DFT results

Q: What does r2SCAN give for layered antiperovskite Li7O2Br3 [I4/mmm]?
A: The first-neighbor distance r(Li–O) is 1.89 Å and the first-neighbor distance r(Li–Br) is 2.78 Å.

Task: estimate the r2SCAN with HSE06 band edges result for a Cr dopant on a Ga site in perovskite YGaO3 (remark: Its formation energy is below zero at every Fermi level, so either the crystal takes up this defect in bulk, or a competing phase that would limit it isn't listed).
Answer: charge-state transition level (3+/2+) referenced to the VBM 0.91 eV, charge-state transition level (3+/2+) under the CBM 4.91 eV, charge-state transition level (2+/+) referenced to the VBM 1.35 eV, charge-state transition level (2+/+) under the CBM 4.46 eV, charge-state transition level (+/0) referenced to the VBM 2.06 eV and charge-state transition level (+/0) under the CBM 3.75 eV

Task: estimate the r2SCAN result for MgHfRuIr [F-43m].
Answer: ⟨q_Bader⟩(Mg) 1.60 e, ⟨q_Bader⟩(Hf) 1.67 e, ⟨q_Bader⟩(Ru) -1.23 e and ⟨q_Bader⟩(Ir) -2.04 e

Q: What does r2SCAN give for Ti5NbGa4 [P4/mmm]?
A: The worst-axis ρ0λ is 122 ×10⁻¹⁶ Ω m² and the spin polarization of the current is -5 %.

Task: estimate the r2SCAN shifted to the HSE06 gap result for BaAg2CrS4 [I222].
Answer: computed offset of the absorption onset above the band gap 0.22 eV, absorption threshold for vertical transitions at α = 10 μm⁻¹ 1.34 eV, direct absorption coefficient at 589 nm 14 per μm and ideal PCE at 0.5 μm absorber thickness (direct transitions only) 17.1 %

Q: What does phonons alone in r2SCAN, at 300 K give for NbBSe [P-3m1] (spin-orbit: if heavy)?
A: The phonon-limited electrical resistivity at 300 K (r2SCAN, including any spin-orbit correction) is 48.57 micro-ohm cm and the r2SCAN electron mean free path at 300 K, including any spin-orbit correction is 9.7 nm.

Q: What does r2SCAN+rVV10 give for C2H10CeCl3O3 [P-1]?
A: The ΔEf is -1.1 eV atom⁻¹.

Task: estimate the PBEsol result for Cr substituting for Ge in Ni2Ge [P63/mmc] (16.7% Cr).
Answer: electronic DOS in a window of about ±0.4 eV centered on the Fermi energy 0.734 states/eV per atom, spin polarisation in the vicinity of the Fermi level 22.55 %, net magnetic moment of the simulation cell (spin only) 2.841 μ_B and largest local magnetic moment (spin contribution) 2.269 μ_B

Q: What does r2SCAN give for Ni3Rh3S8 [R-3m]?
A: The N_3d(EF) of Ni in states/(eV·Ni atom) is 0.76, the N_4d(EF) of Rh in states/(eV·Rh atom) is 0.40 and the N_3p(EF) of S in states/(eV·S atom) is 0.39.

Task: estimate the HSE06 (on a learned potential's structures, which DFT didn't relax again where its forces were small, with any size correction from that potential's own relaxations, and in HSE06's lattice) result for melilite-type Ba2MgSi2O7.
Answer: copper interstitial migration energy along the most favorable pathway (HSE06) 0.379 eV

Q: What does r2SCAN give for Nb4W3 [Cm]?
A: The worst-axis ρ0λ is 10.3 ×10⁻¹⁶ Ω m².

Task: estimate the r2SCAN result for RbVO(SO4)2 [P2_12_12_1].
Answer: ΔEf -1.9 eV atom⁻¹

Q: What does r2SCAN + SOC give for electrons in Zn4B6O12S [I-43m]?
A: The Seebeck coefficient S at T = 300 K and doping concentration 1e+18 cm⁻³ is -406 μV K⁻¹, the Seebeck coefficient S at T = 300 K and doping concentration 1e+19 cm⁻³ is -215 μV K⁻¹ and the Seebeck coefficient S at T = 300 K and doping concentration 1e+20 cm⁻³ is -70 μV K⁻¹.

Task: estimate the r2SCAN+rVV10 shifted to the HSE06 gap result for LaGdH2I4 [P-6m2].
Answer: ordinary refractive index at 589 nm 2.31 and refractive index n in the crystallographic c direction at λ = 589 nm 2.29

Task: estimate the r2SCAN result for chalcopyrite AgGaS2.
Answer: highest linear electro-optical (Pockels) coefficient 3.41 pm/V, maximum electro-optic figure of merit n³r 53.2 pm/V and maximum electro-optic figure of merit n³r/ε (ε along the field) 5.89 pm/V

Q: What does r2SCAN+U+rVV10 give for C4H6NiO6 [P2_1/c]?
A: The effective electron mass at 8° to the a direction is 10 m_e, the electron effective mass along b is 30 m_e and the electron effective mass in a direction tilted 8 degrees from the perpendicular to the ab plane is 33 m_e.

Q: What does r2SCAN give for Ag2SiO3 [P2_12_12_1]?
A: The 11 component of the elastic stiffness tensor in Voigt notation is 142 GPa, the 12 component of the elastic stiffness tensor in Voigt notation is 89.8 GPa, the 13 component of the elastic stiffness tensor in Voigt notation is 92.0 GPa, the 22 component of the elastic stiffness tensor in Voigt notation is 111 GPa, the 23 component of the elastic stiffness tensor in Voigt notation is 87.6 GPa and the 33 component of the elastic stiffness tensor in Voigt notation is 106 GPa.

Q: What does r2SCAN+U give for Fe2O(SO4)2 [C2/m]?
A: The electron DOS mass mde is 21 m_e, the effective density of states for electrons at T = 300 K is 2.3e+21 cm^-3, the E(next same-spin CB) − E(lowest CB) is 0.00 eV, the effective mass (holes) is 9.7 m_e, the effective hole mass for density of states calculations is 11 m_e and the effective density of states at the valence band edge at 300 K is 9.7e+20 cm^-3.

Q: What does HSE06 give for a sheet of PbAt2 (two layers, turned 180°, At over Pb)?
A: The computed energy band gap is 2.5 eV.

Task: estimate the r2SCAN result for NaCaVO4 [Cmcm].
Answer: volume 14 A^3/atom
Experimentally, NaCaVO4 (Cmcm) has a volume of 13.80 Å³/atom (diffraction).

Task: estimate the r2SCAN result for Sc2V4Al3C3 i-MAX phase.
Answer: scandium 3d occupation number per atom 1.9, band center ε_3d − EF of occupied Sc states -2.41 eV, vanadium 3d occupation number per atom 3.9, band center ε_3d − EF of occupied V states -2.48 eV, aluminum 3p occupation number per atom 2.5 and band center ε_3p − EF of occupied Al states -3.21 eV

Q: What does HSE06 + SOC give for electrons in Ba2SrS3 [Immm]?
A: The Seebeck coefficient S at T = 300 K and doping concentration 1e+18 cm⁻³ is -498 μV K⁻¹, the Seebeck coefficient S at T = 300 K and doping concentration 1e+19 cm⁻³ is -303 μV K⁻¹, the Seebeck coefficient S at T = 300 K and doping concentration 1e+20 cm⁻³ is -128 μV K⁻¹ and the Seebeck coefficient S at T = 300 K and doping concentration 1e+21 cm⁻³ is -31 μV K⁻¹.

Q: What does HSE06 give for K2CaH3F [Immm] ((001) in-plane biaxial strain of +0.5%)?
A: The computed minimum direct energy gap is 4.514 eV, the strain energy per atom is 0.199 meV/atom and the average in-plane stress (tensile positive) is 0.323 GPa.

Q: What does HSE06 give for the (010) surface of ScBi2AlO6 [P21/c] (5.6 Å film)?
A: The CBM depth below vacuum is 2.6 eV.

Q: What does LDA give for Hg3Zn3SeTe5 [P3m1]?
A: The volume is 30 A^3/atom.

Q: What does r2SCAN give for Y4RhInGe4 [C2/m]?
A: The density of electronic states at εF is 0.30 per eV per atom.

Q: What does r2SCAN give for Ti2Nb5 [I4/mmm]?
A: The total magnetic moment per atom is 0.0 μ_B/atom.

Q: What does HSE06 give for a F dopant on a Te site in InSiTe [R-3m]?
A: The charge-state transition level (+/-) referenced to the VBM is 0.69 eV and the charge-state transition level (+/-) under the CBM is 0.21 eV.

Q: What does r2SCAN give for TiCrC2 [P6_3/mmc]?
A: The bulk modulus is 258 GPa.

Q: What does r2SCAN give for Cu3PS4 [Pmn21]?
A: The shear modulus G is 39.1 GPa, the Young's modulus is 102 GPa, the Poisson coefficient is 0.31, the density is 4.24 g/cm^3, the bulk modulus of elasticity is 87.5 GPa and the universal elastic anisotropy index is 0.25.

Q: What does r2SCAN+rVV10 shifted to the HSE06 gap give for C12H36Cl2P4W [I-42m]?
A: The computed offset of the absorption onset above the band gap is 0.07 eV, the absorption threshold for vertical transitions at α = 10 μm⁻¹ is 4.45 eV, the direct absorption coefficient at 589 nm is 0.00 per μm and the ideal PCE at 0.5 μm absorber thickness (direct transitions only) is 3.4 %.

Task: estimate the r2SCAN result for Mg4AuGa [R-3m].
Answer: ΔEf -0.3 eV atom⁻¹